orthorhombic Ru2RhGa3 (Cmmm) by r²SCAN => formation energy relative to the convex hull 2 meV/atom, cohesive energy (E_coh) 4.92 eV atom⁻¹, N(EF) 0.53 per eV per atom, bare electronic specific heat coefficient γ 7.44 mJ/(mol K²), crystallographic density Dx 10.57 g/cc
trigonal CoCu (P-3m1), under an applied pressure of 10 GPa by PBEsol+DMFT => γ 14.396 mJ/(mol K²)
hexagonal YNbN2 (P63/mmc) by r2SCAN, quasi-harmonic to first order, at constant pressure, with the electrons' part, if any => heat capacity at constant pressure at 300 K (r2SCAN) 76.0 J/(mol K)
tetragonal Sr2Ir3InGa4 (P-4m2) by r²SCAN => formation energy relative to the convex hull 114 meV/atom, cohesive energy (E_coh) 4.41 eV atom⁻¹, N(EF) 0.46 per eV per atom, bare electronic specific heat coefficient γ 10.7 mJ/(mol K²), crystallographic density Dx 9.52 g/cc, formation energy per atom including spin-orbit coupling -0.519 eV atom⁻¹
orthorhombic La2ScNiIr2Sn3 (Amm2) by r²SCAN => formation energy relative to the convex hull 97 meV/atom, cohesive energy (E_coh) 5.26 eV atom⁻¹, N(EF) 0.46 per eV per atom, bare electronic specific heat coefficient γ 9.72 mJ/(mol K²), crystallographic density Dx 9.63 g/cc, formation energy per atom including spin-orbit coupling -0.746 eV atom⁻¹
chalcopyrite CGSe (CuGaSe2) (I-42d) by GGA-PBEsol => direction-averaged CLTE at 300 K 7.778 ppm/K, thermodynamic Grüneisen parameter γth at 300 K 0.905, heat capacity Cp at 300 K 95.00 J/(mol K), 298.15 K entropy 144.84 J/(mol K); vs measured: linear thermal expansion coefficient = 13.1 10⁻⁶/K (in the basal plane, 295 K)
zinc-blende manganese mononitride (MnN) by PBEsol+DMFT => γ 8.946 mJ/(mol K²)
rhombohedral LaCuO3 (R-3c), +2.4% strain along [11-20], no Poisson relaxation by PBEsol+DMFT => γ 3.800 mJ/(mol K²)
hexagonal RhTa3S6 (P6322) by r²SCAN => formation energy relative to the convex hull 0.0 meV/atom, cohesive energy (E_coh) 5.85 eV atom⁻¹, N(EF) 0.33 per eV per atom, bare electronic specific heat coefficient γ 7.7 mJ/(mol K²), crystallographic density Dx 8.03 g/cc, formation energy per atom including spin-orbit coupling -1.137 eV atom⁻¹
hexagonal TiFeGe (P63/mmc) by PBEsol+DMFT => γ 11.064 mJ/(mol K²)
trigonal VWSi2C4 (P3m1) by PBEsol+DMFT => γ 6.488 mJ/(mol K²)
orthorhombic Cs2LiLa(BO3)2 (Pbcm) by r²SCAN => constant-volume heat capacity (Cv, 50 K) 66 J/(mol K), constant-volume heat capacity (Cv, 100 K) 122 J/(mol K), constant-volume heat capacity (Cv, 200 K) 179 J/(mol K), constant-volume heat capacity (Cv, 298 K) 212 J/(mol K), constant-volume heat capacity (Cv, 600 K) 263 J/(mol K), constant-volume heat capacity (Cv, 1000 K) 284 J/(mol K)
tetragonal YTaCo2 (P4/mmm) by r²SCAN => formation energy relative to the convex hull 27 meV/atom, cohesive energy (E_coh) 5.52 eV atom⁻¹, N(EF) 0.47 per eV per atom, bare electronic specific heat coefficient γ 4.44 mJ/(mol K²), crystallographic density Dx 9.64 g/cc, formation energy per atom including spin-orbit coupling -0.140 eV atom⁻¹
tetragonal Ni7GaB2 (I4/mmm) by r²SCAN => formation energy relative to the convex hull 62 meV/atom, cohesive energy (E_coh) 5.03 eV atom⁻¹, N(EF) 0.56 per eV per atom, bare electronic specific heat coefficient γ 13.2 mJ/(mol K²), crystallographic density Dx 8.35 g/cc
tetragonal In4AlSb5 (I-4m2) by PET-OMAD-S (machine-learned potential) => lowest ω_opt(Γ) (< 0 if imaginary) 36.36 1/cm, direction-averaged CLTE at 300 K 1.269 ppm/K, thermodynamic Grüneisen parameter γth at 300 K 0.141, heat capacity Cp at 300 K 239.3 J/(mol K), 298.15 K entropy 427.3 J/(mol K)
orthorhombic Pt2TiSn (Cmcm) by r²SCAN => formation energy relative to the convex hull 109 meV/atom, cohesive energy (E_coh) 5.59 eV atom⁻¹, N(EF) 0.47 per eV per atom, bare electronic specific heat coefficient γ 4.40 mJ/(mol K²), crystallographic density Dx 13.19 g/cc, formation energy per atom including spin-orbit coupling -0.741 eV atom⁻¹
monoclinic CaAsP (Pm) by r²SCAN => formation energy relative to the convex hull 83 meV/atom, cohesive energy (E_coh) 3.62 eV atom⁻¹, N(EF) 0.011 per eV per atom, bare electronic specific heat coefficient γ 0.09 mJ/(mol K²), crystallographic density Dx 3.71 g/cc
YbMgCd2 (Fm-3m) by r²SCAN => formation energy relative to the convex hull 0.0 meV/atom, cohesive energy (E_coh) 1.78 eV atom⁻¹, N(EF) 0.76 per eV per atom, bare electronic specific heat coefficient γ 7.16 mJ/(mol K²), crystallographic density Dx 7.57 g/cc, formation energy per atom including spin-orbit coupling -0.317 eV atom⁻¹
orthorhombic La3PtZn3 (Imm2) by r²SCAN => formation energy relative to the convex hull 52 meV/atom, cohesive energy (E_coh) 3.71 eV atom⁻¹, N(EF) 0.89 per eV per atom, bare electronic specific heat coefficient γ 14.70 mJ/(mol K²), crystallographic density Dx 7.58 g/cc, formation energy per atom including spin-orbit coupling -0.580 eV atom⁻¹
tetragonal Fe4AlSi3 (P4/mmm) by PBEsol+DMFT => γ 8.896 mJ/(mol K²)
cubic MnGa4 (Im-3m) by r²SCAN => cohesive energy (E_coh) 3.06 eV atom⁻¹, N(EF) 0.22 per eV per atom, bare electronic specific heat coefficient γ 2.60 mJ/(mol K²), crystallographic density Dx 6.42 g/cc; vs measured: Sommerfeld coefficient = 9.15 mJ/(mol K²) (at low temperatures, by relaxation calorimetry, on several crystals glued together)
CaYPt (C2/m) by r²SCAN => formation energy relative to the convex hull 62 meV/atom, cohesive energy (E_coh) 4.82 eV atom⁻¹, N(EF) 0.90 per eV per atom, bare electronic specific heat coefficient γ 6.36 mJ/(mol K²), crystallographic density Dx 6.14 g/cc, formation energy per atom including spin-orbit coupling -0.842 eV atom⁻¹
monoclinic Ti4Ni2Pt3 (C2/m) by r²SCAN => formation energy relative to the convex hull 91 meV/atom, cohesive energy (E_coh) 5.74 eV atom⁻¹, N(EF) 0.79 per eV per atom, bare electronic specific heat coefficient γ 16.83 mJ/(mol K²), crystallographic density Dx 11.41 g/cc, formation energy per atom including spin-orbit coupling -0.732 eV atom⁻¹
Sr2La2MgRu3O12 (P21/c) by r²SCAN => formation energy relative to the convex hull 20 meV/atom, cohesive energy (E_coh) 5.75 eV atom⁻¹, N(EF) 0.14 per eV per atom, bare electronic specific heat coefficient γ 6.4 mJ/(mol K²), crystallographic density Dx 6.61 g/cc
monoclinic Cr(BF4)2 (C2/c) by r2SCAN+U => 50 K vibrational entropy 28 J/(mol K), 100 K vibrational entropy 75 J/(mol K), 200 K vibrational entropy 160 J/(mol K), 298 K vibrational entropy 227 J/(mol K), 600 K vibrational entropy 378 J/(mol K), 1000 K vibrational entropy 507 J/(mol K)
orthorhombic Sr3Rh2Ge7 (Cmmm) by r²SCAN => formation energy relative to the convex hull 132 meV/atom, cohesive energy (E_coh) 4.13 eV atom⁻¹, N(EF) 0.46 per eV per atom, bare electronic specific heat coefficient γ 12.8 mJ/(mol K²), crystallographic density Dx 6.29 g/cc
cubic Li2Ti3TaO8 (P4332) by PBEsol+DMFT => γ 32.37 mJ/(mol K²)
zinc-blende gallium mononitride (GaN), under an applied pressure of 12 GPa by GGA-PBEsol => direction-averaged CLTE at 300 K 2.521 ppm/K, thermodynamic Grüneisen parameter γth at 300 K 0.687, heat capacity Cp at 300 K 34.10 J/(mol K), 298.15 K entropy 31.40 J/(mol K); vs measured: GaN (P63mc) at ambient pressure: linear thermal expansion coefficient = 5.6 10⁻⁶/K (single crystal, substrate), heat capacity = 36 J/(mol K), standard entropy = 36.5 J/(mol K) (powder, 298 K, heat-capacity calorimetry)
ScRh2Ag (P4/mmm) by PBEsol+DMFT => γ 16.640 mJ/(mol K²)
TiIr2In (I4/mmm) by PBEsol+DMFT => γ 2.748 mJ/(mol K²)
cubic Ni6Cu2N (Fm-3m) by r²SCAN => formation energy relative to the convex hull 18 meV/atom, cohesive energy (E_coh) 4.49 eV atom⁻¹, N(EF) 0.68 per eV per atom, bare electronic specific heat coefficient γ 14.40 mJ/(mol K²), crystallographic density Dx 8.89 g/cc
Mg6Ir2Rh, (0001) film, about 8 Å thick (on the ordered crystal's own axes), with In for the outermost Mg by PBEsol+DMFT => γ 7.407 mJ/(mol K²)